Computed values

* Ba₃O₆Te (space group #14): r2SCAN meta-GGA shear modulus 31.2 GPa, Young's modulus 84.8 GPa, Poisson ratio 0.36, density 6.17 g/cm³, hydrostatic bulk modulus 99.2 GPa, universal anisotropy index 2.1
* InLa₆Si₂ (space group #71): r2SCAN meta-GGA shear modulus 20.8 GPa, Young's modulus 53.6 GPa, Poisson ratio 0.29, density 5.88 g/cm³, hydrostatic bulk modulus 41.6 GPa, universal anisotropy index 0.18
* CuNi₄Si₃Sr (space group #63): r2SCAN meta-GGA shear modulus 63 GPa, Young's modulus 164 GPa
* Cd2Ni3TeO8 (space group P4332): r2SCAN+U shear modulus 41 GPa, Young's modulus 114 GPa
* K3Eu(PO4)2 (space group P21/m): r2SCAN meta-GGA shear modulus 31.1 GPa, Young's modulus 78.9 GPa, Poisson ratio 0.27, density 3.84 g/cm³, hydrostatic bulk modulus 55.3 GPa, universal anisotropy index 0.40
* LaPt3Se4 (space group Pm-3n): r2SCAN+rVV10 shear modulus 30 GPa, Young's modulus 82 GPa
* FeIrTi₆ (space group #139): r2SCAN meta-GGA shear modulus 57.9 GPa, Young's modulus 151 GPa, Poisson ratio 0.31, density 7.10 g/cm³, hydrostatic bulk modulus 131 GPa, universal anisotropy index 0.65
* BaCu₃O₁₂Ti₄ (space group #204): r2SCAN meta-GGA shear modulus 119 GPa, Young's modulus 303 GPa, Poisson ratio 0.27, density 5.64 g/cm³, hydrostatic bulk modulus 220 GPa, universal anisotropy index 0.07
* BS (space group #164): r2SCAN+rVV10 shear modulus 41.5 GPa, Young's modulus 100 GPa, Poisson ratio 0.21, density 2.56 g/cm³, hydrostatic bulk modulus 29.7 GPa, universal anisotropy index 24; vs experiment: BS (rhombohedral r-BS, R-3m): bulk modulus = 42.2 GPa (powder, 300 K, synchrotron X-ray diffraction in diamond anvil cell)
* AuMgYZn (space group #216): r2SCAN meta-GGA shear modulus 28.5 GPa, Young's modulus 76.3 GPa, Poisson ratio 0.34, density 7.79 g/cm³, hydrostatic bulk modulus 79.8 GPa, universal anisotropy index 0.33
* As₂S₇ (space group #44): r2SCAN+rVV10 shear modulus 11 GPa, Young's modulus 27 GPa
* BaRhAuP (space group P4/nmm): r2SCAN meta-GGA shear modulus 34.3 GPa, Young's modulus 89.7 GPa, Poisson ratio 0.31, density 8.60 g/cm³, hydrostatic bulk modulus 76.3 GPa, universal anisotropy index 1.7
* Cu₂SSe₃SnZn (space group #1): r2SCAN meta-GGA shear modulus 28.2 GPa, Young's modulus 74.1 GPa, Poisson ratio 0.32, density 5.42 g/cm³, hydrostatic bulk modulus 67.0 GPa, universal anisotropy index 0.88
* HfZr5Zn6 (space group Cmmm): r2SCAN meta-GGA shear modulus 52.9 GPa, Young's modulus 138 GPa, Poisson ratio 0.30, density 7.80 g/cm³, hydrostatic bulk modulus 116 GPa, universal anisotropy index 1.3
* AgZn6In (space group Pmm2): r2SCAN meta-GGA shear modulus 11.7 GPa, Young's modulus 33.2 GPa, Poisson ratio 0.41, density 8.02 g/cm³
* PbCuV2O8 (space group C2/m): r2SCAN+U shear modulus 39 GPa, Young's modulus 101 GPa
* AlCuGaV (space group #47): r2SCAN meta-GGA shear modulus 90.9 GPa, Young's modulus 227 GPa, Poisson ratio 0.25, density 6.57 g/cm³, hydrostatic bulk modulus 149 GPa, universal anisotropy index 0.12
* CaCoF₆ (space group #148): r2SCAN+U shear modulus 17.9 GPa, Young's modulus 42.6 GPa, Poisson ratio 0.19, density 3.37 g/cm³, hydrostatic bulk modulus 21.0 GPa, universal anisotropy index 7.8
* O₇V₂Zn₂ (space group #2): r2SCAN meta-GGA shear modulus 36.6 GPa, Young's modulus 98.7 GPa, Poisson ratio 0.35, density 4.22 g/cm³, hydrostatic bulk modulus 102 GPa, universal anisotropy index 0.36; vs experiment: O7V2Zn2 (C2/c): bulk modulus = 58 GPa (powder, synchrotron XRD under pressure)
* Ga₆Rh₄Y (space group #187): r2SCAN meta-GGA shear modulus 35.1 GPa, Young's modulus 97.6 GPa, Poisson ratio 0.39, density 8.60 g/cm³, hydrostatic bulk modulus 148 GPa, universal anisotropy index 0.13
* C₉H₉NO₂S (space group #2): r2SCAN+rVV10 shear modulus 5.5 GPa, Young's modulus 14.6 GPa, Poisson ratio 0.32, density 1.50 g/cm³, hydrostatic bulk modulus 11.4 GPa, universal anisotropy index 4.0
* Ni3Zn2Ge (space group Cmmm): r2SCAN meta-GGA shear modulus 42.2 GPa, Young's modulus 117 GPa, Poisson ratio 0.38, density 8.90 g/cm³, hydrostatic bulk modulus 167 GPa, universal anisotropy index 10
* B₂CIr₂La (space group #139): DFT (PBEsol) shear modulus 80 GPa, Young's modulus 215 GPa
* Ga₇La₂Zn (space group #115): r2SCAN meta-GGA shear modulus 35.5 GPa, Young's modulus 92.1 GPa, Poisson ratio 0.30, density 6.87 g/cm³, hydrostatic bulk modulus 75.1 GPa, universal anisotropy index 1.1
* distorted perovskite HfS₃Sr: r2SCAN meta-GGA shear modulus 35.0 GPa, Young's modulus 87.6 GPa, Poisson ratio 0.25, density 5.28 g/cm³, hydrostatic bulk modulus 57.4 GPa, universal anisotropy index 0.69
* Ca₂RhZn₆ (space group #164): r2SCAN meta-GGA shear modulus 26 GPa, Young's modulus 68 GPa
* In₂S₅Zn₂ (space group #160): r2SCAN+rVV10 shear modulus 24.1 GPa, Young's modulus 64.2 GPa, Poisson ratio 0.33, density 4.41 g/cm³, hydrostatic bulk modulus 62.5 GPa, universal anisotropy index 0.41
* CoNi₂Sb₆ (space group #162): r2SCAN meta-GGA shear modulus 69.9 GPa, Young's modulus 170 GPa, Poisson ratio 0.22, density 8.05 g/cm³, hydrostatic bulk modulus 99.1 GPa, universal anisotropy index 0.53
* STi (space group #62): r2SCAN meta-GGA shear modulus 81.1 GPa, Young's modulus 202 GPa, Poisson ratio 0.24, density 4.37 g/cm³, hydrostatic bulk modulus 129 GPa, universal anisotropy index 1.1; vs experiment: STi (hexagonal, P63/mmc): density = 4.46 g/cm³ (theoretical density)
* MgN₃Zr₂ (space group #62): r2SCAN meta-GGA shear modulus 168 GPa, Young's modulus 405 GPa
* Co3ZnGa2 (space group P4/mmm): r2SCAN meta-GGA shear modulus 92.2 GPa, Young's modulus 230 GPa, Poisson ratio 0.25, density 9.01 g/cm³, hydrostatic bulk modulus 153 GPa, universal anisotropy index 0.76
* Mo₉W₂ (space group #12): r2SCAN meta-GGA shear modulus 132 GPa, Young's modulus 343 GPa, Poisson ratio 0.30, density 11.9 g/cm³, hydrostatic bulk modulus 282 GPa, universal anisotropy index 0.18